We ran r2SCAN on Co3Hf2Si5 [Cmc21, No. 36] and found that its hull distance is 47 meV per atom, its crystal binding energy relative to isolated atoms is 5.64 eV atom⁻¹, its density of states at the Fermi energy is 0.27 per eV per atom, its unenhanced Sommerfeld coefficient γ is 6.4 mJ/(mol K²), its density ρ is 8.39 g/cc and its formation energy with SOC is -0.613 eV atom⁻¹. We ran r2SCAN+rVV10 on 2H-MoS2 [P63/mmc] and found that its heat capacity C_v at 50 K is 6.9 J/(mol K), its heat capacity C_v at 100 K is 24.0 J/(mol K), its heat capacity C_v at 200 K is 51.3 J/(mol K), its heat capacity C_v at 298 K is 62.4 J/(mol K), its heat capacity C_v at 600 K is 71.4 J/(mol K) and its heat capacity C_v at 1000 K is 73.5 J/(mol K). As measured, it has a heat capacity of 63.6 J/(mol K) (298.15 K, evaluated compilation). When C6ON2S4F [Cmc21, No. 36] is calculated with r2SCAN+rVV10, the heat capacity C_v at 50 K is 45 J/(mol K), the heat capacity C_v at 100 K is 88 J/(mol K), the heat capacity C_v at 200 K is 155 J/(mol K), the heat capacity C_v at 298 K is 203 J/(mol K), the heat capacity C_v at 600 K is 281 J/(mol K) and the heat capacity C_v at 1000 K is 319 J/(mol K). When tristrontium tungstate (Sr3WO6) [P21/c, No. 14] is calculated with r2SCAN, the heat capacity C_v at 50 K is 47 J/(mol K), the heat capacity C_v at 100 K is 104 J/(mol K), the heat capacity C_v at 200 K is 171 J/(mol K), the heat capacity C_v at 298 K is 203 J/(mol K), the heat capacity C_v at 600 K is 235 J/(mol K) and the heat capacity C_v at 1000 K is 244 J/(mol K). When Co2GaSc [I4/mmm, No. 139] is calculated with PBEsol+DMFT, the Sommerfeld coefficient γ is 1.840 mJ/(mol K²). When SnVTi2Se8 [P3m1, No. 156] (at the lattice parameters of W2VSnSe8) is calculated with PBEsol+DMFT, the Sommerfeld coefficient γ is 20.04 mJ/(mol K²). When Ga3Pt3Ni2 [P63/mcm, No. 193] is calculated with r2SCAN, the hull distance is 100 meV per atom, the crystal binding energy relative to isolated atoms is 4.81 eV atom⁻¹, the density of states at the Fermi energy is 0.38 per eV per atom, the unenhanced Sommerfeld coefficient γ is 7.28 mJ/(mol K²), the density ρ is 13.9 g/cc and the formation energy with SOC is -0.425 eV atom⁻¹. We ran PBEsol+DMFT on TiFe4Ir [F-43m] (+2.4% uniaxial strain along [001]) and found that its Sommerfeld coefficient γ is 116.70 mJ/(mol K²). We ran r2SCAN on Mn4WSc [F-43m, No. 216] and found that its hull distance is 162 meV per atom, its crystal binding energy relative to isolated atoms is 4.07 eV atom⁻¹, its density of states at the Fermi energy is 0.94 per eV per atom, its unenhanced Sommerfeld coefficient γ is 13.26 mJ/(mol K²), its density ρ is 8.41 g/cc and its formation energy with SOC is 0.087 eV atom⁻¹. We ran r2SCAN on caesium hexafluorotitanate (Cs2TiF6) [P-3m1, No. 164] and found that its heat capacity C_v at 50 K is 74.7 J/(mol K), its heat capacity C_v at 100 K is 122.4 J/(mol K), its heat capacity C_v at 200 K is 171.9 J/(mol K), its heat capacity C_v at 298 K is 194.4 J/(mol K), its heat capacity C_v at 600 K is 216.0 J/(mol K) and its heat capacity C_v at 1000 K is 221.4 J/(mol K). We ran r2SCAN on Au5Ag3Sr4 [Pm, No. 6] and found that its hull distance is 0.0 meV per atom, its crystal binding energy relative to isolated atoms is 3.37 eV atom⁻¹, its density of states at the Fermi energy is 0.30 per eV per atom, its unenhanced Sommerfeld coefficient γ is 8.4 mJ/(mol K²), its density ρ is 9.24 g/cc and its formation energy with SOC is -0.626 eV atom⁻¹. We ran r2SCAN on MnCrWTa [F-43m, No. 216] and found that its hull distance is 129 meV per atom, its crystal binding energy relative to isolated atoms is 5.61 eV atom⁻¹, its density of states at the Fermi energy is 0.30 per eV per atom, its unenhanced Sommerfeld coefficient γ is 2.84 mJ/(mol K²), its density ρ is 14.14 g/cc and its formation energy with SOC is 0.047 eV atom⁻¹. When PdCs2Sb2 [Cmcm, No. 63] is calculated with r2SCAN+rVV10, the heat capacity C_v at 50 K is 81.5 J/(mol K), the heat capacity C_v at 100 K is 107.5 J/(mol K), the heat capacity C_v at 200 K is 119.5 J/(mol K), the heat capacity C_v at 298 K is 122.5 J/(mol K), the heat capacity C_v at 600 K is 124.0 J/(mol K) and the heat capacity C_v at 1000 K is 124.5 J/(mol K). When lithium platinate (Li2PtO3) [C2/m, No. 12] is calculated with r2SCAN, the heat capacity C_v at 50 K is 11.4 J/(mol K), the heat capacity C_v at 100 K is 38.4 J/(mol K), the heat capacity C_v at 200 K is 87.6 J/(mol K), the heat capacity C_v at 298 K is 114.0 J/(mol K), the heat capacity C_v at 600 K is 139.2 J/(mol K) and the heat capacity C_v at 1000 K is 145.8 J/(mol K). When alpha-PbO2-type magnesium difluoride (MgF2) is calculated with first-order quasi-harmonic phonons in HSE06 (with r2SCAN's k-mesh correction), the mode-averaged Gruneisen parameter ⟨γ⟩ from HSE06 at T = 300 K is 1.10, the (∂P/∂T)_V at 300 K (HSE06) is 3.39 MPa/K, the HSE06 bulk modulus (Reuss average) at 300 K is 92.2 GPa, the HSE06 isobaric heat capacity at 300 K is 61.8 J/(mol K) and the HSE06 volume at 300 K including vibrational effects is 11.02 Å3/atom. Experiment gives it a bulk modulus of 69 GPa (α-PbO2 type). Experiment gives MgF2 (P42/mnm) a Grüneisen parameter of 1.02 (298 K) and a volume of 10.73 Å³/atom (diffraction). Experiment gives MgF2 (tetragonal, P42/mnm) a heat capacity of 63.77 J/(mol K) (single crystal). When CoPt9Zn2 [P4/mmm] is calculated with r2SCAN, the hull distance is 0.0 meV per atom, the crystal binding energy relative to isolated atoms is 5.19 eV atom⁻¹, the density of states at the Fermi energy is 0.72 per eV per atom, the unenhanced Sommerfeld coefficient γ is 20.4 mJ/(mol K²), the density ρ is 18.38 g/cc and the formation energy with SOC is -0.271 eV atom⁻¹.